First-principles data

r²SCAN run on Tl2Ge2O7 in P41212 finished: calculated band-gap energy = 0.98 eV
r²SCAN run on Ti3PdZn2 in P4mm finished: ratio of absorption cross-section to particle volume for a small sphere suspended in water at wavelengths of 400 to 700 nm = 15 μm²/μm³, ratio of absorption cross-section to particle volume for a small sphere suspended in water at wavelengths of 700 to 1350 nm = 4.1 μm²/μm³
r²SCAN run on La-Rh-Al compound LaRhAl2 in Cmcm finished: DOS(E_F) = 0.52 per eV per atom
r²SCAN run on Gd4MgRh in F-43m, (100) surface, ending in 2 Rh over 2 Gd finished: E_vac − E_F = 3.24 eV
r2SCAN with HSE06 band edges run on clinopyroxene zinc metasilicate, Al substituting for Si (remark: further charges may be stable) finished: ε(-1/0) − E_v = 1.67 eV, E_c − ε(-1/0) = 3.88 eV
r2SCAN+rVV10 run on Ba4SbAsO in I4mm finished: specific heat capacity at constant volume c_V (T = 298 K) = 0.221 J/(g K)
r²SCAN run on Sc-Ni-Au-In compound ScNiAuIn in F-43m finished: minimum Ni–In interatomic distance = 2.82 angstrom, minimum Sc–Au interatomic distance = 2.82 angstrom, minimum Sc–Ni interatomic distance = 2.82 angstrom
r2SCAN+rVV10 run on NbAtCl3 in Immm finished: main component V_zz of the EFG tensor at Nb = -3.06 ×10²¹ V/m², Nb quadrupolar asymmetry parameter η_Q = 0.95, Nb NQCC (absolute value) = 23.7 MHz, highest zero-field quadrupole resonance frequency of the Nb nuclei = 3.65 MHz, main component V_zz of the EFG tensor at At = -71.3 ×10²¹ V/m², At quadrupolar asymmetry parameter η_Q = 0.30
GGA-PBEsol run on ordered Sn0.5Si0.5 in P21 finished: formation energy = 0.19 eV/atom
r²SCAN run on MgBe2As2 (magnesium beryllium arsenide) in P-3m1 finished: average Mg Bader charge = 1.67 e, average Be Bader charge = 1.59 e, average As Bader charge = -2.42 e
GGA-PBEsol run on Nb2TiC3 (niobium titanium carbide) in C2/m (remark: without LO-TO splitting) finished: maximum zone-center phonon frequency (no LO-TO splitting) = 704 cm-1
r2SCAN+rVV10 run on MnPt2Se6 (manganese platinum selenide) in C2/m finished: valence-band density-of-states effective mass = 2.9 m0, hole effective density of states (Nv) at 300 K = 1.2e+20 cm⁻³, energy separation to the next valence band of the same spin = 0.13 eV
r²SCAN run on Yb3TlN (ytterbium thallium nitride) in Pm-3m finished: minimum Yb–N interatomic distance = 2.40 angstrom, minimum Yb–Tl interatomic distance = 3.39 angstrom
r2SCAN+rVV10 run on BaAgNbS4 (barium silver niobium sulfide) in P21/m finished: bulk modulus B = 31 GPa
r²SCAN run on tellurium in P3121, (0001) face, t_film = 9.9 Å finished: specific surface energy = 0.38 J/m²
r²SCAN run on Sr-Pd-Au-Ga compound Sr2PdAu3Ga4 in P-4m2 finished: 11 component of the elastic stiffness tensor in Voigt notation = 120 GPa, 12 component of the elastic stiffness tensor in Voigt notation = 40.9 GPa, 13 component of the elastic stiffness tensor in Voigt notation = 72.5 GPa, 33 component of the elastic stiffness tensor in Voigt notation = 101 GPa, 44 component of the elastic stiffness tensor in Voigt notation = 28.7 GPa, 66 component of the elastic stiffness tensor in Voigt notation = 16.2 GPa
r²SCAN run on barium nitride hydride in R-3m finished: electron DOS mass m_de = 2.0 m0, N_c at 300 K = 6.9e+19 cm⁻³, energy distance from the lowest conduction band to the next = 1.14 eV, effective hole mass = 1.3 m0, valence-band density-of-states effective mass = 6.3 m0, hole effective density of states (Nv) at 300 K = 3.9e+20 cm⁻³
r²SCAN run on LiAcPd2Ge2 (lithium actinium palladium germanide) in P-3m1 finished: ratio of absorption cross-section to particle volume for a small sphere suspended in water at wavelengths of 400 to 700 nm = 26 μm²/μm³, ratio of absorption cross-section to particle volume for a small sphere suspended in water at wavelengths of 700 to 1350 nm = 7.8 μm²/μm³
HSE run on Co-Mn compound CoMn7 in Fm-3m (remark: doubtful) finished: lowest q = 0 optical phonon frequency ν_opt (minus sign if imaginary) = 61.01 cm-1
r2SCAN shifted to the HSE06 gap run on Sr6Y2Ga4O15 (strontium yttrium gallium oxide) in C2 finished: long-wavelength refractive index = 1.81, high-frequency relative permittivity = 3.28, n(589 nm) = 1.84, long-wavelength Δn = 0.021, Δn(589 nm) = 0.022, V_d = 44
r²SCAN run on Al2CuIr2FeZr2 in P-4m2 finished: size of the spin moment per iron atom with spin-orbit interaction included = 2.32 μ_B
r²SCAN run on Sc2MgZn2 in P4/mbm finished: ρλ figure of merit along the worst transport axis = 28.8 ×10⁻¹⁶ Ω m²
HSE run on 21H-silicon carbide in P3m1 finished: high-frequency relative permittivity = 6.42, index of refraction (n) = 2.53, birefringence δ = 0.037, sub-gap reflectivity R = 0.188, clamped-ion polarisability = 3.18 Å³ per formula unit [experimental value: SiC (3C (beta, cubic zinc blende), F-43m): electronic permittivity 6.49 (visible/NIR optical measurements); SiC (phase not stated): refractive index 2.7 (at 488 nm, 298 K), size of the birefringence 0.043 (visible)]
r2SCAN+rVV10 run on Cs2PbTe3 (cesium lead telluride) in C2/m finished: calculated band-gap energy = 0.00 eV
r²SCAN run on Hf4C2SbS in P-6m2 finished: shear modulus = 89.4 GPa, E = 228 GPa, Poisson's ratio ν = 0.27, density = 11.5 g cm⁻³, modulus of hydrostatic compression = 166 GPa, universal elastic anisotropy index = 0.53
r²SCAN run on CoTe in P63/mmc finished: magnetic moment per atom = 0.00 μ_B/atom
r²SCAN run on WPd3Cu2 in P4/mmm (remark: metallic, and in good metals electrons carry most of the heat) finished: carrier thermal conductivity at 300 K according to the Wiedemann–Franz law = 49 W/m·K, Pugh's ratio B/G = 2.56, longitudinal wave velocity = 4.92 km s⁻¹, transverse speed of sound = 2.49 km s⁻¹, mean sound velocity v_m = 2.79 km s⁻¹, Debye temperature θ_D = 346 K, minimum lattice thermal conductivity = 0.96 W/m·K
HSE06 + spin-orbit coupling run on Al2GeO in I-42d finished: 300 K thermoelectric power (TEP) without doping = 11 uV/K, 600 K thermoelectric power (TEP) without doping = 11 uV/K, 900 K thermoelectric power (TEP) without doping = 11 uV/K
AM05 run on Ti2PdIn in P4/mmm finished: density of states within about 0.2 eV of the Fermi energy = 1.085 states/eV per atom, ⟨v_F⟩ = 3.396 10⁵ m/s
r²SCAN run on Ti-Ni-Ga compound Ti2Ni9Ga in P4/mmm finished: magnetic moment per atom = 0.05 μ_B/atom
PET-MAD-S 1.6 (machine-learned potential) run on Ca-Cd-Al compound Ca3Cd2Al in P4/mmm finished: bulk modulus B = 35 GPa
r²SCAN run on Y-Sc-Ag compound YScAg4 in P4/mmm finished: formation energy = -0.29 eV/atom